formula & space group & case & functional & remark & volume [Å³/atom] & experiment \\
\hline
cubic Laves phase BiAu$_{2}$ & - & external pressure of 4 GPa & PBEsol & - & 20.3 & BiAu2 (Fd-3m) at ambient pressure: volume = 20.87 Å³/atom (diffraction) \\
trigonal Mo$_{2}$Ti$_{4}$CN & P$\bar{3}$m1 & - & SevenNet-0 (machine-learned potential) & doubtful: it relaxed to a cell whose proportions differ from the given one's by over 8% & 13.5 & - \\
rhombohedral Ge$_{2}$SeBr$_{2}$ & R$\bar{3}$m & - & r2SCAN+rVV10 & - & 26.1 & - \\
tetragonal Ga$_{2}$Pt$_{5}$ & P4/mmm & - & PBE & - & 16.2 & - \\
BN & Imm2 & - & r2SCAN & - & 16.1 & BN (F-43m): volume = 5.91 Å³/atom (diffraction) \\
rhombohedral AlH$_{6}$P$_{3}$O$_{6}$ & R$\bar{3}$ & - & r2SCAN & - & 10.8 & - \\
Zn5Al & P63/mmc & - & r2SCAN & - & 14.6 & - \\
NiCuAl3 & P3m1 & - & PW91 & - & 14.5 & - \\
cubic Ge$_{2}$Si & Fm$\bar{3}$m & - & r2SCAN & - & 19.3 & - \\
α-MoMnO$_{4}$ & - & - & r2SCAN & - & 14.1 & volume = 14.23 Å³/atom (diffraction) \\
cubic HgRb$_{2}$ & Fm$\bar{3}$m & - & PBE & - & 59.9 & - \\
ZrTiN2 & R3m & - & PET-MAD-S 1.6 (machine-learned potential) & - & 13.5 & - \\
Zr4InC3 & R-3m & - & r2SCAN & - & 15.7 & - \\
cubic PtLiAs & F$\bar{4}$3m & - & r2SCAN & - & 16.5 & - \\
tetragonal WCu$_{5}$PS$_{8}$ & P$\bar{4}$m2 & - & r2SCAN & - & 18.9 & - \\
Hg2Cd2S3Se & P3m1 & - & Stillinger-Weber (force field) & - & 25.7 & - \\
tetragonal Ti$_{2}$Ca$_{2}$SrO$_{7}$ & I4/mmm & - & r2SCAN & - & 12.2 & - \\
cubic GaNiNb & F$\bar{4}$3m & - & r2SCAN & - & 15.5 & - \\
AuCdSb & F-43m & - & PBEsol & - & 23.4 & - \\
tetragonal NiLiO$_{2}$ & I4$_{1}$/amd & - & r2SCAN+U & - & 8.3 & - \\
CoGe2 & Cmce & - & r2SCAN & - & 14.1 & - \\
α-Pt$_{2}$Si & - & - & LDA & - & 15.1 & volume = 15.49 Å³/atom (diffraction) \\
DyCuS2 & Pnma & - & r2SCAN & - & 20.6 & volume = 20.95 Å³/atom (diffraction) \\
tetragonal Pb$_{2}$ScBa$_{2}$Li & P$\bar{4}$m2 & - & r2SCAN & - & 33.9 & - \\